{"formula": "Sr2ZnN2", "sg": "I4/mmm, #139", "xc": "GGA-PBEsol", "cell volume per atom [Å^3/atom]": 18.6, "experimental value": "volume 19.24 Å³/atom (diffraction)"}
{"formula": "antifluorite dilithium sulfide", "sg": "Fm-3m, #225", "xc": "GGA-PBEsol", "lowest q = 0 optical phonon frequency ν_opt (minus sign if imaginary) [cm⁻¹]": 338.0}
{"formula": "hexagonal neodymium sesquioxide", "case": "(0001)-plane biaxial strain: +1%", "xc": "GGA-PBEsol", "out-of-plane strain ε⊥ for the (0001) orientation [%]": -1.176}
{"formula": "GaTeBr", "sg": "Pnnm, #58", "xc": "HSE", "computed Eg [eV]": 2.92}
{"formula": "NbMoGe4", "sg": "P4/mmm, #123", "xc": "GGA-PBE", "cell volume per atom [Å^3/atom]": 16.2}
{"formula": "Tl4Hg3F4", "sg": "Pmm2, #25", "xc": "optB86b-vdW", "heat of formation [eV/atom]": -1.26}
{"formula": "PdScO2", "sg": "P6_3/mmc, #194", "xc": "r2SCAN+rVV10", "theoretical density [g/cm^3]": 5.89, "energy above the convex hull of competing phases [meV per atom]": 133, "cohesive energy of the solid [eV/atom]": 6.06, "total density of states (TDOS) at EF [per eV per atom]": 0.13}
{"formula": "Mg2CdZnO4", "sg": "P4mm, #99", "case": "neutral Zn vacancy defect (v(Zn)), simulation box of 32 atoms", "xc": "GGA-PBE", "mean radial displacement of the defect's first coordination shell (positive outward) [Å]": 0.173, "maximum host-atom displacement Δr_max [Å]": 0.199}
{"formula": "Hg2AsF3", "sg": "R-3m, #166", "xc": "r2SCAN+rVV10", "cell volume per atom [Å^3/atom]": 22.6}
{"formula": "GeSi7", "sg": "R3m", "xc": "GGA-PBEsol", "remark": "without LO-TO splitting", "maximum zone-center phonon frequency (no LO-TO splitting) [cm⁻¹]": 500}
{"formula": "tricalcium dibismuthide (Ca3Bi2)", "sg": "P-3m1, #164", "xc": "GGA-PBEsol", "computed Eg [eV]": 0.36}
{"formula": "zinc blende boron monophosphide", "case": "+0.75% uniaxial strain parallel to [111]", "xc": "HSE06@PBE", "computed minimum direct energy gap [eV]": 4.193, "experimental value": "BP (F-43m): smallest direct gap 4.25 eV (film, photo- and electroreflectance)"}
{"formula": "Sr2BiTaO6", "sg": "P2_1, #4", "xc": "r2SCAN, averaged at 300 K", "average effective mass of holes [m₀]": 5.68}
{"formula": "B11 TiAu", "xc": "vdW-DF-C09", "density of states within about 0.2 eV of the Fermi energy [states/eV per atom]": 0.513, "mean carrier speed at the Fermi energy [10⁵ m/s]": 4.349}
{"formula": "Ca2Pd3Cd", "sg": "R-3m", "xc": "r²SCAN", "theoretical density [g/cm^3]": 7.07, "energy above the convex hull of competing phases [meV per atom]": 0, "cohesive energy of the solid [eV/atom]": 3.59, "total density of states (TDOS) at EF [per eV per atom]": 0.32}
{"formula": "NaLiAu", "sg": "Pnma, #62", "case": "wavelength: 633, thickness: 10", "xc": "GGA-PBE", "minimum plasma energy over polarizations [eV]": 3.56, "energy width ΔE of the transparent range above the lowest plasmon resonance [eV]": 0.00, "reflectance at 633 nm [%]": 77, "−ε′/ε″ (633 nm)": 1.96, "CIE 1976 lightness (L*)": 88, "CIE a*": -11}
{"formula": "rock-salt HfN", "sg": "Fm-3m", "case": "-2.4% biaxial strain in the (110) plane", "xc": "PET-OMAD-S (machine-learned potential)", "cell volume per atom [Å^3/atom]": 11.0, "experimental value": "unstrained HfN (Fm-3m): volume 11.53 Å³/atom (diffraction)"}
{"formula": "cubic potassium metatantalate", "case": "at 5 GPa", "xc": "GGA-PBEsol", "remark": "without LO-TO splitting", "maximum zone-center phonon frequency (no LO-TO splitting) [cm⁻¹]": 566, "experimental value": "KTaO3 (Pm-3m) at ambient pressure: highest zone-centre phonon 546 cm⁻¹ (single crystal, 300 K, hyper-Raman scattering)"}
{"formula": "Ti2SiN", "sg": "P6_3/mmc, #194", "xc": "phonons alone in r2SCAN, at 300 K", "mean free path of conduction electrons at 300 K with the r2SCAN meta-GGA [nm]": 10.4}
{"formula": "ZrIrSi3", "sg": "I4mm, #107", "xc": "GGA-PBEsol", "bulk modulus [GPa]": 161}
{"formula": "NiCuAl2", "sg": "P4/mmm, #123", "xc": "r²SCAN", "density of states within about 0.2 eV of the Fermi energy [states/eV per atom]": 0.217, "mean carrier speed at the Fermi energy [10⁵ m/s]": 9.018, "modulus of rigidity (Hill average) [GPa]": 76.40, "Young's modulus E in the Hill approximation [GPa]": 197.0, "elastic stiffness c11 [GPa]": 208.8, "elastic stiffness c12 [GPa]": 130.7}
{"formula": "clinopyroxene NaScGe2O6", "xc": "r²SCAN", "shear modulus [GPa]": 49, "tensile modulus [GPa]": 122}
{"formula": "magnesium hexafluorostannate (MgSnF6)", "sg": "R-3, #148", "xc": "GGA-PBE", "theoretical density [g/cm^3]": 3.57, "energy above the convex hull of competing phases [meV per atom]": -100, "cohesive energy of the solid [eV/atom]": 4.34}
{"formula": "zinc iodate (Zn(IO3)2)", "sg": "P2_1, #4", "xc": "HSE", "computed Eg [eV]": 4.62, "experimental value": "optical gap 3.9 eV (at room temperature, by optical absorption)"}